DFT results

PET-OMAD-S (machine-learned potential) run on Be3CdTe4 [Cm] finished: average linear thermal expansion coefficient at 300 K = 7.635 ppm/°C, overall Grueneisen parameter (T = 300 K) = 0.823, heat capacity C_p at 300 K = 176.40 J/(mol K), S at 298.15 K = 258.64 J/(mol K)
r2SCAN meta-GGA run on half-Heusler ScPtSb finished: average linear thermal expansion coefficient at 300 K = 8.653 ppm/°C, overall Grueneisen parameter (T = 300 K) = 1.766, heat capacity C_p at 300 K = 71.73 J/(mol K), S at 298.15 K = 103.62 J/(mol K)
r2SCAN meta-GGA run on MgSiAsP [I2_12_12_1] finished: average linear thermal expansion coefficient at 300 K = 3.782 ppm/°C, overall Grueneisen parameter (T = 300 K) = 0.506, heat capacity C_p at 300 K = 85.84 J/(mol K), S at 298.15 K = 99.88 J/(mol K)
r2SCAN meta-GGA run on Al3InN4 [P-43m] finished: average linear thermal expansion coefficient at 300 K = 3.262 ppm/°C, overall Grueneisen parameter (T = 300 K) = 0.807, heat capacity C_p at 300 K = 129.68 J/(mol K), S at 298.15 K = 101.92 J/(mol K)
DFT (PBEsol) run on MoNb [Fd-3m] finished: average linear thermal expansion coefficient at 300 K = 5.569 ppm/°C, overall Grueneisen parameter (T = 300 K) = 1.621, heat capacity C_p at 300 K = 47.66 J/(mol K), S at 298.15 K = 58.32 J/(mol K)
DFT (PBEsol) run on cadmium(II) telluride (CdTe) finished: average linear thermal expansion coefficient at 300 K = 5.282 ppm/°C, overall Grueneisen parameter (T = 300 K) = 0.559, heat capacity C_p at 300 K = 48.82 J/(mol K), S at 298.15 K = 95.02 J/(mol K); vs observed: linear thermal expansion coefficient 5 10⁻⁶/K (300 K), Grüneisen parameter 0.52 (high-temperature value, thermal expansion), heat capacity 49.2 J/(mol K) (cubic, 300 K), standard entropy 96.36 J/(mol K) (298 K, third-law analysis of published vapour-pressure and emf measurements)
PET-OMAD-S (machine-learned potential) run on InNbO4 [P2/c] finished: average linear thermal expansion coefficient at 300 K = 3.867 ppm/°C, overall Grueneisen parameter (T = 300 K) = 0.735, heat capacity C_p at 300 K = 115.68 J/(mol K), S at 298.15 K = 115.92 J/(mol K)
r2SCAN meta-GGA run on OsRu3Se8 [R-3] finished: average linear thermal expansion coefficient at 300 K = 7.280 ppm/°C, overall Grueneisen parameter (T = 300 K) = 1.581, heat capacity C_p at 300 K = 277.9 J/(mol K), S at 298.15 K = 328.4 J/(mol K)
DFT (PBEsol) run on rock-salt sodium bromide (NaBr) [Fm-3m] finished: average linear thermal expansion coefficient at 300 K = 38.94 ppm/°C, overall Grueneisen parameter (T = 300 K) = 1.628, heat capacity C_p at 300 K = 51.36 J/(mol K), S at 298.15 K = 86.30 J/(mol K); vs observed: linear thermal expansion coefficient 42 10⁻⁶/K (300 K), Grüneisen parameter 1.672 (rock salt, 300 K), heat capacity 52.3 J/(mol K) (B1, 298 K), standard entropy 83.7 J/(mol K) (B1, 298 K)
r2SCAN meta-GGA run on YInP2O8 [I-4m2] finished: average linear thermal expansion coefficient at 300 K = 5.333 ppm/°C, basal-plane linear expansion coefficient α_⊥ at 300 K = 5.611 ppm/°C, linear expansion coefficient α_∥c at 300 K = 4.776 ppm/°C, overall Grueneisen parameter (T = 300 K) = 0.975, heat capacity C_p at 300 K = 199.6 J/(mol K), S at 298.15 K = 190.3 J/(mol K)
PET-OMAD-S (machine-learned potential) run on Cu2TlBSe4 [I-4] finished: average linear thermal expansion coefficient at 300 K = 7.974 ppm/°C, overall Grueneisen parameter (T = 300 K) = 0.911, heat capacity C_p at 300 K = 183.92 J/(mol K), S at 298.15 K = 285.84 J/(mol K)
r2SCAN meta-GGA run on B2 PdCu finished: average linear thermal expansion coefficient at 300 K = 12.94 ppm/°C, overall Grueneisen parameter (T = 300 K) = 2.248, heat capacity C_p at 300 K = 49.50 J/(mol K), S at 298.15 K = 70.48 J/(mol K)
PET-OMAD-S (machine-learned potential) run on CaCdF4 [P4/mmm] finished: average linear thermal expansion coefficient at 300 K = 18.55 ppm/°C, overall Grueneisen parameter (T = 300 K) = 1.934, heat capacity C_p at 300 K = 138.00 J/(mol K), S at 298.15 K = 155.70 J/(mol K)
PET-OMAD-S (machine-learned potential) run on rock-salt tin monoarsenide (SnAs) [Fm-3m], at 2 gigapascals finished: average linear thermal expansion coefficient at 300 K = 14.75 ppm/°C, overall Grueneisen parameter (T = 300 K) = 1.944, heat capacity C_p at 300 K = 49.86 J/(mol K), S at 298.15 K = 85.22 J/(mol K)
DFT (PBEsol) run on PdAl2 [Fm-3m] finished: average linear thermal expansion coefficient at 300 K = 9.477 ppm/°C, overall Grueneisen parameter (T = 300 K) = 1.525, heat capacity C_p at 300 K = 69.99 J/(mol K), S at 298.15 K = 86.07 J/(mol K)
DFT (PBEsol) run on fluorite-type AuIn2 finished: average linear thermal expansion coefficient at 300 K = 18.34 ppm/°C, overall Grueneisen parameter (T = 300 K) = 2.146, heat capacity C_p at 300 K = 76.74 J/(mol K), S at 298.15 K = 140.22 J/(mol K)
DFT (PBEsol) run on hafnium(IV) telluride (HfTe2) [P-3m1] finished: average linear thermal expansion coefficient at 300 K = 15.84 ppm/°C, overall Grueneisen parameter (T = 300 K) = 0.877, heat capacity C_p at 300 K = 74.52 J/(mol K), S at 298.15 K = 131.25 J/(mol K)
r2SCAN meta-GGA run on copper(I) gallium oxide (CuGaO2) [C2/m] finished: average linear thermal expansion coefficient at 300 K = 6.298 ppm/°C, overall Grueneisen parameter (T = 300 K) = 1.083, heat capacity C_p at 300 K = 77.16 J/(mol K), S at 298.15 K = 82.12 J/(mol K); vs observed: CuGaO2 (R-3m): standard entropy 83.3 J/(mol K) (298 K)
r2SCAN meta-GGA run on SnPt3O8 [C2/m] finished: average linear thermal expansion coefficient at 300 K = 5.051 ppm/°C, overall Grueneisen parameter (T = 300 K) = 1.224, heat capacity C_p at 300 K = 214.3 J/(mol K), S at 298.15 K = 201.8 J/(mol K)
r2SCAN meta-GGA run on CaSeO4 [I41/a] finished: average linear thermal expansion coefficient at 300 K = 12.98 ppm/°C, overall Grueneisen parameter (T = 300 K) = 1.409, heat capacity C_p at 300 K = 111.42 J/(mol K), S at 298.15 K = 110.34 J/(mol K)
DFT (PBEsol) run on antiperovskite Sc3AlC [Pm-3m] finished: average linear thermal expansion coefficient at 300 K = 7.330 ppm/°C, overall Grueneisen parameter (T = 300 K) = 1.170, heat capacity C_p at 300 K = 108.50 J/(mol K), S at 298.15 K = 116.65 J/(mol K)
DFT (PBEsol) run on B2 TiRu [Pm-3m] finished: average linear thermal expansion coefficient at 300 K = 6.432 ppm/°C, overall Grueneisen parameter (T = 300 K) = 1.681, heat capacity C_p at 300 K = 46.18 J/(mol K), S at 298.15 K = 52.24 J/(mol K)
DFT (PBEsol) run on PtS [P42/mmc] finished: average linear thermal expansion coefficient at 300 K = 3.353 ppm/°C, overall Grueneisen parameter (T = 300 K) = 0.713, heat capacity C_p at 300 K = 43.16 J/(mol K), S at 298.15 K = 56.32 J/(mol K); vs observed: heat capacity 43.4 J/(mol K) (298.15 K, evaluated table of thermochemical data), standard entropy 55.1 J/(mol K) (298 K)
DFT (PBEsol) run on CsCl-type iron monosilicide (FeSi), at 12 gigapascals finished: average linear thermal expansion coefficient at 300 K = 7.159 ppm/°C, overall Grueneisen parameter (T = 300 K) = 1.945, heat capacity C_p at 300 K = 41.42 J/(mol K), S at 298.15 K = 35.36 J/(mol K); vs observed: FeSi (P213) at ambient pressure: linear thermal expansion coefficient 12.7 10⁻⁶/K (293 to 1343 K), heat capacity 11.6 cal/(mol K) (293 K), standard entropy 44.7 J/(mol K) (298 K)